Computed values

Crystal & Space group & System & Theory & Result & lab value \\
\hline
cubic Br$_8$MnTl$_6$ & #225 & - & r²SCAN+U+rVV10 & band centre from the valence band top (filled shells, Br 4p) -1.99 eV & - \\
orthorhombic CaGa$_4$O$_8$Pb & #44 & - & r²SCAN & mean Bader basin volume (Ca) 11.9 Å³; mean Bader basin volume (Pb) 23.5 Å³; mean Bader basin volume (Ga) 8.8 Å³; mean Bader basin volume (O) 15.1 Å³ & - \\
NaAu(IO3)4 & P1 & - & r²SCAN & computed band gap 2.6 eV & band gap 2.6 eV \\
orthorhombic F$_5$NaO$_2$W & #42 & - & BSE on r²SCAN & linear dichroism of the O K edge 15.21 Mb; depth of the O K edge's first peak under the conduction band by the Bethe-Salpeter equation 4.4 eV & - \\
orthorhombic Al$_3$Co$_3$MoTa & #25 & - & r²SCAN & density of states within about 0.2 eV of the Fermi level 0.474 states/eV per atom; spin polarisation near the Fermi level 11.82 %; largest spin moment on one atom 1.890 μB & - \\
I4/m Ba$_2$CaWO$_6$(001) on a F-43m GaAs(100) substrate, coincidence cell 2 & - & - & r²SCAN+rVV10 & work of separation 1.43 J/m²; shortest distance across 1.88 Å; interface dipole -2.86 eV & - \\
monoclinic Cs$_7$Fe$_2$O$_8$ & #14 & - & HSE & computed band gap 1.6 eV & - \\
monoclinic FeSe$_3$Ta & #11 & - & r²SCAN+rVV10 & barrier to sliding 3.26 meV/Å²; barrier to sliding, at the harder gap if there are two 3.26 meV/Å² & - \\
rhombohedral indium zinc sulfide & - & +1% (0001) biaxial strain & HSE06+D3 & lowest optical phonon at the zone centre (negative if imaginary) 37.25 cm⁻¹ & - \\
orthorhombic AuGa$_4$Rh & #74 & - & r²SCAN & volume 18 Å³ per atom & - \\
triclinic Ca$_4$N$_4$Zr & #2 & - & HSE & volume 17 Å³ per atom & - \\
orthorhombic GeLa$_4$Se$_2$Si & #74 & - & r²SCAN+rVV10 & mean Bader charge (La) 1.60 e; mean Bader charge (Ge) -1.81 e; mean Bader charge (Si) -1.83 e; mean Bader charge (Se) -1.37 e & - \\
triclinic AsBaF$_7$ & #2 & point defect Y$_{Ba}$ & HSE & transition level above valence band (+1/-1) 4.05 eV; transition level below conduction band (+1/-1) 2.34 eV & - \\
rhombohedral K$_8$O$_6$Pa & #148 & - & r²SCAN+rVV10 & nearest neighbours (Pa–O) 2.23 Å; nearest neighbours (K–O) 2.53 Å & - \\
rhombohedral Na$_4$Np$_3$PuS$_8$ & #166 & - & r²SCAN & formation energy -1.9 eV per atom & - \\
β-vanadia & - & - & r²SCAN+D4 & formation energy -2.5 eV per atom & V2O5 (Pmmn): formation enthalpy -1552 kJ/mol (298 K) \\